PbN3I (P2_1/m) | PBEsol | G_Hill 14.21 GPa | VRH-averaged elastic modulus E 37.24 GPa | median of the optical transition energies 4.465 eV | Poisson's ratio (Hill) 0.310 | v_L (polycrystal) 2.861 km s⁻¹
MnGa4 (Im-3m), (321) surface | r2SCAN | specific surface energy 1.1 J/m2
Sc3CoGa3 (C2/m) | r2SCAN | V/N 18 Å³/atom
GaS (R-3m), uniaxial strain ∥ [11-20]: -2% | r²SCAN+D3(BJ) | unit cell dimension c 23.25 Å | density 3.977 g/cm^3 | mean NN distance 2.316 Å | d_min(S–first shell) 2.316 Å | maximum first-shell bond length around sulfur 2.330 Å | average Poisson strain 0.407 % [measured: unstrained GaS (3-layer polytype, R-3m): a = 3.605, c = 23.45 Å (powder X-ray diffraction); unstrained GaS (hexagonal (lamellar), P63/mmc): density = 3.86 g/cm³]
PrPtAl (P-62m) | PBEsol with the coupling to phonons | Sommerfeld coefficient 6.69 mJ/(mol K²)
BaCaAs2 (P-62m) | r²SCAN+rVV10 | average Bader volume of Ba 28.7 Å3 | average Bader volume of Ca 16.1 Å3 | average Bader volume of As 39.6 Å3
CsBa2Ni2H11 (I4/mmm) | r²SCAN shifted to the HSE06 gap | theoretical absorption onset relative to the band gap 0.00 eV | limiting efficiency of a 0.5-micrometre-thick solar cell based on the direct absorption spectrum 33.0 %
Tb3ReO7 (Amm2) | HSE06 (remark: 4f levels left out) | theoretical min. direct gap 1.75 eV
SrPtCuZn (R3m) | PET-OMAD-S (machine-learned potential) | lowest optical phonon frequency at Γ (imaginary shown as negative) 67.95 cm-1
Ru3Ga2Al (Cmmm) | r2SCAN | colour parameter L* 61 | color coordinate a* 10 | b* value -16 | chroma C* 19
C28H34CoN4O12 (P-1) | HSE06 | theoretical band gap 3.6 eV
CeAl (Cmcm) | r2SCAN | net magnetization 0.5 μ_B/atom [measured: saturation moment per atom = 0.8 μB (in a saturating field, 2 K, magnetisation at 140 kOe)]
BeP2 (P41212), (111) surface, ending in BeP2 over 3 P | r2SCAN | specific surface energy 1.0 J/m2
trigonal Te (P3121) | r²SCAN+rVV10 and r²SCAN | directionally averaged high-frequency permittivity 32.78 [measured: electronic permittivity = 36 (along c, handbook value)]
MnCo3B4 (Pm) | r²SCAN + SOC | spin-only saturation magnetization μ₀M_s 0.42 T [measured: Co0.75Mn0.25B (alloy, Pnma): saturation moment per atom = 0.2646 μB (VSM)]
In5GaAl2O12 (P1), (100) in-plane biaxial strain of +2% | PBEsol | lowest optical phonon frequency at Γ (imaginary shown as negative) 101.8 cm-1 | mean clamped-ion dielectric constant 4.487 | isotropically averaged refractive index n(λ → ∞) 2.118